Mo3Si4 [I4/mmm, No. 139] by r2SCAN -> volume 13.7 Å³/atom
TiHg [P4/mmm] by HSE06 -> volume 18.5 Å³/atom [expt.: volume = 18.29 Å³/atom (diffraction)]
La12Ni6Ge [Im-3] by r2SCAN -> volume 27.5 Å³/atom
CsLiNpO3 [Cmcm] by r2SCAN+U -> volume 17.5 Å³/atom